{"compound": "tetragonal RbKPdH2", "space_group": "I4mm, #107", "method": "PET-OMAD-S (machine-learned potential)", "lowest optical phonon frequency at Γ (imaginary shown as negative) [cm⁻¹]": 51.96}
{"compound": "BaMnPF", "space_group": "P4/nmm", "system": "at 300 K", "method": "r2SCAN", "median mean free path of heat-carrying phonons [nm]": 43, "median group velocity of heat-carrying phonons [km/s]": 2.2, "κ-weighted median phonon relaxation time [ps]": 19}
{"compound": "orthorhombic Zr3Co2Ir", "space_group": "Cmmm, #65", "method": "r2SCAN", "ε1 at 633 nm": 6.8, "imaginary relative permittivity (2nk) at 633 nm": 18}
{"compound": "tetragonal TbPO4", "space_group": "I4_1/amd, #141", "method": "rev-vdW-DF2, under hydrostatic pressure", "K0 [GPa]": 144}
{"compound": "monoclinic La8PtCu2", "space_group": "C2/m, #12", "method": "r2SCAN", "K0 [GPa]": 42}
{"compound": "melilite-type Ba2ZnGe2OS6", "system": "T = 600 K", "method": "r2SCAN", "phonon frequency at 50% of cumulative κ_lat (grain size 100 nm) [cm⁻¹]": 37, "phonon frequency at 90% of cumulative κ_lat (grain size 100 nm) [cm⁻¹]": 98}
{"compound": "triclinic CuZrF6", "space_group": "P-1, #2", "method": "r2SCAN", "net magnetic moment μ [μ_B/atom]": 0.00}
{"compound": "Ba2CaWO6", "space_group": "Fm-3m", "method": "HSE06", "calculated band gap Eg [eV]": 4.27, "lab value": "Ba2CaWO6 (I4/m): optical gap 3.6 eV (at room temperature, from the onset of optical absorption)"}